{"formula": "C40 CrSi2", "sg": "P6222", "xc": "PBEsol", "S at 298.15 K [J/(mol K)]": 52.14, "experiment": "standard entropy = 58.6 J/(mol K) (298 K)"}
{"formula": "rock-salt NaBr", "sg": "Fm-3m", "xc": "PBEsol", "average linear CTE at 300 K [ppm/K]": 39.72, "Grüneisen parameter at 300 K": 1.670, "constant-pressure heat capacity (Cp) at 300 K [J/(mol K)]": 51.48, "S at 298.15 K [J/(mol K)]": 86.34, "experiment": "linear thermal expansion coefficient = 42 10⁻⁶/K (300 K), Grüneisen parameter = 1.72, heat capacity = 51.4 J/(mol K) (298.15 K, evaluated compilation), standard entropy = 20.1 cal/(mol K) (298 K, heat capacity integration)"}
{"formula": "CaAgSb", "sg": "P6₃mc, no. 186", "xc": "r2SCAN, harmonic", "r2SCAN first phonon gap ω_top/ω_bottom (no gap = 1)": 1, "ZPVE (r²SCAN) [meV/atom]": 21.6, "DFT (r2SCAN) vibrational entropy at T = 298 K [J/(mol K)]": 127.8}
{"formula": "rhombohedral CdSnO₃", "xc": "PBEsol", "average linear CTE at 300 K [ppm/K]": 7.433, "Grüneisen parameter at 300 K": 1.219, "constant-pressure heat capacity (Cp) at 300 K [J/(mol K)]": 100.90, "S at 298.15 K [J/(mol K)]": 110.85}
{"formula": "cubic HgF₂", "xc": "LDA", "lowest q = 0 optical phonon frequency ν_opt (minus sign if imaginary) [cm⁻¹]": 207.5, "average linear CTE at 300 K [ppm/K]": 19.12, "Grüneisen parameter at 300 K": 2.461, "constant-pressure heat capacity (Cp) at 300 K [J/(mol K)]": 71.52, "S at 298.15 K [J/(mol K)]": 97.56}
{"formula": "La₅Ru₃Al₂", "sg": "I2₁3, no. 199", "xc": "PBEsol, quasi-harmonic to first order, at constant pressure, with the electrons' part, if any", "PBEsol specific heat at constant pressure at 300 K [J/(mol K)]": 248}
{"formula": "Li₂OsSi", "sg": "P4/nmm, no. 129", "xc": "PBEsol, harmonic, at constant volume", "isochoric heat capacity at T = 298 K from harmonic lattice dynamics (DFT-PBEsol) [J/(mol K)]": 82.8}
{"formula": "ordered Ba₀.₅Sr₀.₅", "sg": "Pm3̄m, no. 221", "xc": "PBEsol", "average linear CTE at 300 K [ppm/K]": 22.70, "Grüneisen parameter at 300 K": 0.926, "constant-pressure heat capacity (Cp) at 300 K [J/(mol K)]": 26.24, "S at 298.15 K [J/(mol K)]": 58.88}
{"formula": "Sr₆In₄Pb", "sg": "P4/mmm, no. 123", "xc": "a learned potential, harmonic, at constant volume, on a structure that the potential relaxed and DFT didn't", "harmonic heat capacity at 298 K by a learned potential [J/(mol K)]": 271}
{"formula": "tolovkite (IrSbS)", "sg": "P2₁3, no. 198", "case": "element: Sb", "xc": "r2SCAN, harmonic", "r2SCAN first phonon gap ω_top/ω_bottom (no gap = 1)": 1.18, "ZPVE (r²SCAN) [meV/atom]": 39.5, "DFT (r2SCAN) vibrational entropy at T = 298 K [J/(mol K)]": 84.3, "Sb phonon band center from r2SCAN [cm⁻¹]": 178, "⟨F⟩_Sb (r²SCAN) [N/m]": 253, "RMS displacement of Sb along one axis at 0 K (r2SCAN) [Å]": 0.03}
{"formula": "NaScP₂Se₆", "sg": "P3̄1c, no. 163", "xc": "a learned potential, harmonic, at constant volume, on a structure that the potential relaxed and DFT didn't", "harmonic heat capacity at 298 K by a learned potential [J/(mol K)]": 225}
{"formula": "LaCu2In", "sg": "Fm-3m", "xc": "r2SCAN, harmonic, at constant volume", "harmonic vibrational heat capacity at 298 K calculated with r2SCAN [J/(mol K)]": 97.6}
{"formula": "KAgSe", "sg": "P6̄m2, no. 187", "case": "element: K", "xc": "PBEsol, harmonic, at constant volume", "isochoric heat capacity at T = 298 K from harmonic lattice dynamics (DFT-PBEsol) [J/(mol K)]": 72.9}
{"formula": "ScAl(BO3)2", "sg": "R-3", "xc": "PBEsol, harmonic", "ratio of upper to lower edge frequency of the lowest phonon band gap (PBEsol, 1 if no gap)": 1.08, "E_ZPE from PBEsol phonons [meV/atom]": 104.0, "phonon entropy at 298 K calculated with the PBEsol functional [J/(mol K)]": 118, "isochoric heat capacity at T = 298 K from harmonic lattice dynamics (DFT-PBEsol) [J/(mol K)]": 150}
{"formula": "rock-salt SnSe", "xc": "PET-OMAD-S (machine-learned potential)", "average linear CTE at 300 K [ppm/K]": 20.57, "Grüneisen parameter at 300 K": 2.169, "constant-pressure heat capacity (Cp) at 300 K [J/(mol K)]": 51.02, "S at 298.15 K [J/(mol K)]": 95.92, "experiment": "SnSe (Pnma): standard entropy = 89.5 J/(mol K) (298.15 K); SnSe (α, Pnma): heat capacity = 51.9 J/(mol K) (298.15 K, assessed from calorimetry)"}
{"formula": "NaCl", "xc": "PBEsol", "average linear CTE at 300 K [ppm/K]": 38.09, "Grüneisen parameter at 300 K": 1.642, "constant-pressure heat capacity (Cp) at 300 K [J/(mol K)]": 50.52, "S at 298.15 K [J/(mol K)]": 72.10, "experiment": "linear thermal expansion coefficient = 40.4 10⁻⁶/K (NaCl structure, 300 K, X-ray diffraction), Grüneisen parameter = 1.57 (high-temperature limit, thermal expansion data), heat capacity = 50.5 J/(mol K) (298.15 K, evaluated compilation), standard entropy = 72.13 J/(mol K) (298.15 K)"}
{"formula": "Hf₂ZrC₃", "sg": "I4/mmm, no. 139", "xc": "PET-OMAD-S (machine-learned potential)", "lowest q = 0 optical phonon frequency ν_opt (minus sign if imaginary) [cm⁻¹]": 118.0, "average linear CTE at 300 K [ppm/K]": 5.953, "Grüneisen parameter at 300 K": 1.553, "constant-pressure heat capacity (Cp) at 300 K [J/(mol K)]": 116.16, "S at 298.15 K [J/(mol K)]": 121.50}
{"formula": "Li₂MgIn", "sg": "Fm3̄m, no. 225", "xc": "LDA", "lowest q = 0 optical phonon frequency ν_opt (minus sign if imaginary) [cm⁻¹]": 150.5, "average linear CTE at 300 K [ppm/K]": 30.04, "Grüneisen parameter at 300 K": 1.556, "constant-pressure heat capacity (Cp) at 300 K [J/(mol K)]": 92.96, "S at 298.15 K [J/(mol K)]": 116.36}
{"formula": "MgBe₅P₄", "sg": "P2/m, no. 10", "xc": "r2SCAN, harmonic, at constant volume", "harmonic vibrational heat capacity at 298 K calculated with r2SCAN [J/(mol K)]": 193}
{"formula": "rock-salt ScSe", "sg": "Fm-3m", "xc": "PBE", "average linear CTE at 300 K [ppm/K]": 16.61, "Grüneisen parameter at 300 K": 2.102, "constant-pressure heat capacity (Cp) at 300 K [J/(mol K)]": 49.92, "S at 298.15 K [J/(mol K)]": 72.84}
{"formula": "NiCoPt₂O₆", "sg": "Cmmm, no. 65", "xc": "harmonic phonons (r2SCAN+U, with PBEsol+U's Born charges)", "ratio of upper to lower edge of the lowest phonon band gap (r2SCAN+U, 1 if no gap)": 1, "phonon zero-point energy E_ZP from r2SCAN with a Hubbard U correction [meV/atom]": 76.1, "r2SCAN+U vibrational entropy S_vib at 298 K [J/(mol K)]": 167, "r2SCAN+U harmonic constant-volume heat capacity at 298 K [J/(mol K)]": 178}
{"formula": "U₄Os₇Si₆", "sg": "Im3̄m, no. 229", "xc": "PET-OMat, quasi-harmonic to first order, at constant pressure (on a structure that the potential relaxed and DFT didn't)", "molar heat capacity C_p at 300 K using a machine-learning force field [J/(mol K)]": 391}
{"formula": "C", "sg": "Fd3̄m, no. 227", "xc": "PET-OMAD-S (machine-learned potential)", "average linear CTE at 300 K [ppm/K]": 1.219, "Grüneisen parameter at 300 K": 0.803, "constant-pressure heat capacity (Cp) at 300 K [J/(mol K)]": 6.535, "S at 298.15 K [J/(mol K)]": 2.474, "experiment": "linear thermal expansion coefficient = 1 10⁻⁶/K (diamond, 300 K, type IIa), Grüneisen parameter = 1.1 (diamond, 298 K, from expansion), heat capacity = 6.13 J/(mol K) (diamond, 293 K, type IIa), standard entropy = 2.4 J/(mol K) (298.15 K, evaluated table of thermochemical data)"}
{"formula": "Zr2SnB2", "sg": "P-6m2", "xc": "PBEsol, harmonic, at constant volume", "isochoric heat capacity at T = 298 K from harmonic lattice dynamics (DFT-PBEsol) [J/(mol K)]": 97.0}
{"formula": "Mn₂Ge", "sg": "P6̄2m, no. 189", "xc": "a learned potential, harmonic, on a structure that the potential relaxed and DFT didn't", "ω_upper/ω_lower of the lowest phonon gap (MLIP, 1 if none)": 1.05, "zero-point energy from a machine-learned potential [meV/atom]": 35.1, "vibrational entropy at 298 K by a learned potential [J/(mol K)]": 90.3}
{"formula": "TiSiAs", "sg": "P4/nmm, no. 129", "xc": "PBEsol, harmonic", "ratio of upper to lower edge frequency of the lowest phonon band gap (PBEsol, 1 if no gap)": 1, "E_ZPE from PBEsol phonons [meV/atom]": 44.9, "phonon entropy at 298 K calculated with the PBEsol functional [J/(mol K)]": 74.1}
{"formula": "ordered Cd₀.₅Zn₀.₅S₀.₅Se₀.₅", "sg": "P3m1, no. 156", "xc": "PBEsol", "lowest q = 0 optical phonon frequency ν_opt (minus sign if imaginary) [cm⁻¹]": 44.49, "average linear CTE at 300 K [ppm/K]": 5.227, "CTE perpendicular to c at 300 K [ppm/K]": 7.018, "linear thermal expansion coefficient parallel to the c axis at 300 K [ppm/K]": 1.644, "Grüneisen parameter at 300 K": 0.562, "constant-pressure heat capacity (Cp) at 300 K [J/(mol K)]": 47.08}
{"formula": "Ir₃ZnGa₂", "sg": "P4/mmm, no. 123", "xc": "a learned potential, quasi-harmonic to first order, at constant pressure, on a structure that the potential relaxed and DFT didn't", "molar heat capacity C_p at 300 K using a machine-learning force field [J/(mol K)]": 144.6}
{"formula": "rock-salt PbSe", "sg": "Fm3̄m, no. 225", "case": "under 2 GPa pressure", "xc": "PET-OMAD-S (machine-learned potential)", "average linear CTE at 300 K [ppm/K]": 18.31, "Grüneisen parameter at 300 K": 2.084, "constant-pressure heat capacity (Cp) at 300 K [J/(mol K)]": 50.78, "S at 298.15 K [J/(mol K)]": 100.98, "experiment": "PbSe (Fm-3m) at ambient pressure: Grüneisen parameter = 2 (powder, 298 K, thermodynamic), heat capacity = 48.6 J/(mol K) (300 K), standard entropy = 102.5 J/(mol K) (298.15 K, evaluated compilation); PbSe (rock-salt, Fm-3m) at ambient pressure: linear thermal expansion coefficient = 19.5 10⁻⁶/K (300 K)"}
{"formula": "rock-salt CaSe", "sg": "Fm-3m", "xc": "LDA", "average linear CTE at 300 K [ppm/K]": 13.61, "Grüneisen parameter at 300 K": 1.451, "constant-pressure heat capacity (Cp) at 300 K [J/(mol K)]": 48.20, "S at 298.15 K [J/(mol K)]": 67.72, "experiment": "heat capacity = 11.5 cal/(mol K) (298.15 K), standard entropy = 67 J/(mol K) (single crystal, 298 K)"}
{"formula": "Ta₂WB₂", "sg": "P4/mbm, no. 127", "xc": "PBEsol, quasi-harmonic to first order, at constant pressure", "PBEsol specific heat at constant pressure at 300 K [J/(mol K)]": 100.5}
{"formula": "defect chalcopyrite ZnIn₂Se₄", "xc": "PBEsol", "lowest q = 0 optical phonon frequency ν_opt (minus sign if imaginary) [cm⁻¹]": 65.75, "average linear CTE at 300 K [ppm/K]": 8.567, "Grüneisen parameter at 300 K": 0.585, "constant-pressure heat capacity (Cp) at 300 K [J/(mol K)]": 167.93, "S at 298.15 K [J/(mol K)]": 279.72}